CeAgSb2 (P4/nmm, 8 atoms per cell, polycrystal, quoted from Sologub et al.) was studied experimentally, and its unit cell volume equals 203.6 Å³.

CuO (C2/c, Z = 4, diffraction) was studied experimentally, and its unit cell volume equals 80.91 Å³.

As measured, La3Ge3Cl2 (C2/m, 32 atoms per cell, diffraction) is found to have a unit cell volume of 824.2 Å³.

As measured, Fe2CdO4 (spinel structure, Fd-3m, Z = 8) is found to have a unit cell volume of 654 Å³.

As measured, ScP (NaCl type, Fm-3m, Z = 4, 298 K) is found to have a unit cell volume of 149.6 Å³.

C3H8O2N4 (P21/c, Z = 4, 293 K, diffraction) was studied experimentally, and its unit cell volume equals 616.9 Å³.

As measured, RuI3 (P63/mcm, 8 atoms per cell, powder) is found to have a unit cell volume of 263.1 Å³.

Ba5Cd2Sb5F (Cmcm, Z = 4, 120 K, diffraction) was studied experimentally, and its unit cell volume equals 1744 Å³.

VO2 (rutile, P42/mnm, Z = 2, high-temperature metallic phase) was studied experimentally, and its unit cell volume equals 59.22 Å³.

As measured, In2NiS4 (spinel structure, Fd-3m, 56 atoms per cell) is found to have a unit cell volume of 1154 Å³.

Li2H4C2SN2O6 (P21/c, Z = 4, 110 K, diffraction) was studied experimentally, and its unit cell volume equals 654.8 Å³.

As measured, Dy (P63/mmc, 2 atoms per cell, 49 K, diffraction) is found to have a unit cell volume of 63.05 Å³.

C5H8O3N4 (P21, Z = 2, 295 K, diffraction) was studied experimentally, and its unit cell volume equals 385.2 Å³.

As measured, TiS2 (C6 (CdI2 type), P-3m1, Z = 1, 298 K, near-stoichiometric, slightly Ti-rich) is found to have a unit cell volume of 57.25 Å³.

As measured, H6C3Se2SO3F3 (P-1, 36 atoms per cell, 173 K, diffraction) is found to have a unit cell volume of 458.1 Å³.

As measured, Na5Tb(WO4)4 (I41/a, Z = 4, 300 K, powder XRD) is found to have a unit cell volume of 1496 Å³.

As measured, AgPH15C6N3F6 (P-1, 64 atoms per cell, 150 K, diffraction) is found to have a unit cell volume of 578.5 Å³.

H6C3O (P3221, Z = 12, 293 K, diffraction) was studied experimentally, and its unit cell volume equals 988.5 Å³.

As measured, Bi4Se3 (R-3m, hexagonal axes, Z = 3, diffraction) is found to have a unit cell volume of 631.6 Å³.

As measured, VI2 (CdI2 type, P-3m1, Z = 1, 298 K) is found to have a unit cell volume of 96.36 Å³.

As measured, C5H6S2 (P-1, Z = 2, 293 K, diffraction) is found to have a unit cell volume of 292.3 Å³.

Na3Cr2P3S12 (P21/c, Z = 4, diffraction) was studied experimentally, and its unit cell volume equals 1887 Å³.

Ho2Ni12P7 (Zr2Fe12P7 type, P-6, Z = 1) was studied experimentally, and its unit cell volume equals 261.3 Å³.

K4BeAs2 (R-3m, hexagonal axes, 21 atoms per cell, structure determination) was studied experimentally, and its unit cell volume equals 721 Å³.

H4C3N (P21/c, 64 atoms per cell, 5 K, diffraction) was studied experimentally, and its unit cell volume equals 582.4 Å³.

TlGaSe2 (TlSe type, high-pressure form II, I4/mcm, Z = 4, X-ray diffraction) was studied experimentally, and its unit cell volume equals 416.1 Å³.

As measured, TiNiSn (F-43m, Z = 4, diffraction) is found to have a unit cell volume of 209.7 Å³.

As measured, PrPtSn (P-62m, Z = 3, Guinier X-ray powder diffraction) is found to have a unit cell volume of 203.7 Å³.

As measured, ThOTe (PbFCl type, P4/nmm, Z = 2, X-ray diffraction) is found to have a unit cell volume of 128.3 Å³.

FeH8C6S2N8O2 (C2/c, Z = 4, 120 K, diffraction) was studied experimentally, and its unit cell volume equals 1241 Å³.

As measured, Mo3S7Cl4 (P21/c, Z = 4, diffraction) is found to have a unit cell volume of 1333 Å³.

As measured, NaPO3 (C, I41/a, Z = 16) is found to have a unit cell volume of 1031 Å³.